Calculations on marokite-type manganese(II,III) oxide with r2SCAN yield a volume of 10.0 Å³ per atom. Measurements on Mn3O4 (I41/amd) find a volume of 11.25 Å³/atom (295 K, diffraction). Calculations on Fe2AlGe (P4/mmm) with r2SCAN yield a shear modulus of 56.1 GPa, a Young's modulus of 144 GPa, a Poisson ratio of 0.28, a density of 7.16 g/cm³, a hydrostatic bulk modulus of 108 GPa and a universal anisotropy index of 1.2. Calculations on low-temperature monoclinic BaBiO3 (P21/c) with HSE06+SOC yield a undoped conductivity over relaxation time (600 K) of 0.033 ×10¹⁸ per Ω m s and a undoped conductivity over relaxation time (900 K) of 0.41 ×10¹⁸ per Ω m s. Calculations on Zr7Zn (Fm-3m) with r2SCAN yield a reflectance (450 nm) of 52 %, a reflectance (550 nm) of 51 %, a reflectance (633 nm) of 65 % and a reflectance (650 nm) of 68 %. Calculations on Mg3HgO4 (Cmmm) with HSE06 yield an electronic permittivity of 3.93, a refractive index of 1.98, a birefringence of 0.027, a reflectance below the gap of 0.109 and an electronic polarisability of 10.1 Å³ per formula unit. With r2SCAN+U, we obtain for hulsite (Fe3O2(BO3)) a bulk over shear modulus of 2.81, a longitudinal sound speed of 7.38 km/s, a transverse sound speed of 3.62 km/s, a mean sound speed of 4.07 km/s, a Debye temperature of 562 K and a minimum lattice thermal conductivity of 1.7 W/(m K). Calculations on a (100) surface slab of HfTa2Al2 (thickness ≈ 11 Å, indices referred to the ordered cell, In substituted for the outermost Al) with r2SCAN yield a density of states within about 0.2 eV of the Fermi level of 0.870 states/eV per atom. Calculations on SrAl2Ge2 (P-3m1) with HSE06+SOC yield a undoped carriers of each sign (300 K) of 2.8e+19 per cm³, a undoped carriers of each sign (600 K) of 5.1e+19 per cm³ and a undoped carriers of each sign (900 K) of 8.5e+19 per cm³.